Computed values

## Mg4Sb2O9 [P-3c1]
Slack's formula on r2SCAN's elastic constants results
κ_L (Slack, 300 K): 8.9 W/(m·K)

## GaSbS₃ [P2₁/c, monoclinic]
r2SCAN+rVV10 results
E(VB) − E(VB−1): 0.03 eV

## Ag₂Te₃(112̄6) surface [R3̄m, rhombohedral]
r2SCAN+rVV10 results
E_surf: 0.48 J/m²

## La2NiGe6 [Cmce]
DFT (r2SCAN) results
volume: 20.9 Å3/atom

## Hf₂RuAu₃ [P4mm, tetragonal]
DFT (r2SCAN) results
Ru-site V_zz: -17.8 ×10²¹ V/m²
quadrupole asymmetry parameter for ruthenium: 0.00
size of the Ru NMR quadrupolar coupling C_Q: 197 MHz
highest-frequency Ru NQR line: 59.2 MHz

## Na₄LiVI₈ [Cmmm, orthorhombic]
r2SCAN+U+rVV10 results
first-neighbor distance r(V–I): 2.80 angstrom
first-neighbor distance r(Li–I): 2.99 angstrom
first-neighbor distance r(Na–I): 3.09 angstrom

## Ba₃U₂VS₉ [P3̄m1, trigonal]
r2SCAN+rVV10 shifted to the HSE06 gap results
calculated absorption onset energy minus bandgap: 0.20 eV
direct absorption onset at α = 10 μm⁻¹: 1.52 eV
direct optical absorption coefficient α at λ = 589 nm: 14 per μm
maximum theoretical PV efficiency for a 0.5-micrometer-thick absorber (direct absorption only): 26.7 %

## Ir₃Ge₂ [P3̄m1, trigonal]
DFT (r2SCAN) results
enthalpy of formation: -0.17 eV atom⁻¹

## Cmcm ZrSi2(010) on F-43m CdSe(110)
r2SCAN+rVV10 results
minimum interfacial distance: 2.62 angstrom
dipole potential step across the interface: -1.26 eV

## Pd₆Sn₅ [C2/c, monoclinic]
DFT (r2SCAN) results
enthalpy of formation: -0.48 eV atom⁻¹

## orthorhombic La₂CoO₄
r2SCAN+U results
volume: 13.9 Å3/atom
measured: volume 13.50 Å³/atom (diffraction)

## MnRuO₃ [R3̄, rhombohedral]
r2SCAN+U results
volume: 10.9 Å3/atom

## brannerite-type cadmium metavanadate [C2/m, monoclinic]
DFT (PBEsol) results
remark: without LO-TO splitting
ω_max(Γ): 886 1/cm

## ilmenite cadmium titanate [R3̄, rhombohedral]
DFT (r2SCAN) results
enthalpy of formation: -2.55 eV atom⁻¹
measured: formation enthalpy -1186.6 kJ/mol (hexagonal, 298 K)

## BaAg2TiSe3S [P1]
r2SCAN+rVV10 results
stiffness matrix element C44: 17.5 GPa
stiffness matrix element C55: 19.4 GPa
stiffness matrix element C66: 13.2 GPa
stiffness matrix element C14: -0.7 GPa
stiffness matrix element C15: 4.2 GPa
stiffness matrix element C16: -3.5 GPa

## Ca₅Zn₂Sn [I4/mcm, tetragonal], Zn(2p) photoemission peak, reference: zinc, in space group 194
DFT (r2SCAN) results
binding energy relative to the Fermi level: 1021.16 eV
shift in binding energy: -0.64 eV
initial-state term of the binding energy shift ΔE_B: -0.31 eV
relaxation contribution to the binding energy shift: -0.33 eV